Computed values

Compound	Symmetry	System	experiment	Functional	Surface ionization potential (IP) [eV]
BaSr3Bi2O	I4mm	(107) surface, ending in Bi over Sr (out of SrO) and Sr, from the bulk band edges	-	DFT-HSE06	4.20
Sr3Ag2Hg2P4	P-3m1, trigonal	(0001) surface	-	r2SCAN+rVV10	4.24
La4Cu6MnS10	P-1, triclinic	(1-13) surface, outermost layer 2 S, subsurface La, from the bulk band edges	-	DFT-r2SCAN	4.55
Ba8ZrTi7O24	I4mm, tetragonal	(110) surface, outermost layer a half layer of O, subsurface Ba4ZrTi3O4, from the bulk band edges	-	DFT-r2SCAN	6.23
BaBiO2I	Cmcm	(130) surface, ending in BaBiO2I over BaBiO2I, from the bulk band edges	-	DFT-HSE06	5.74
GdPS	Pnma, orthorhombic	(101) surface, outermost layer Gd, subsurface Gd and S, from the bulk band edges	-	DFT-HSE06	4.25
monoclinic CsSnCl3	-	(010) surface, outermost layer SnCl, subsurface Cl, Cl and 2 Cs, from the bulk band edges	CsSnCl3 (Pm-3m): surface ionisation energy = 6.44 eV (film, UPS aligned with DFT DOS)	DFT-HSE06	6.47
melilite-type Sr2ZnGe2OS6	-	(110) surface, outermost layer a half layer of Zn, subsurface 2 S, from the bulk band edges	-	DFT-r2SCAN	6.22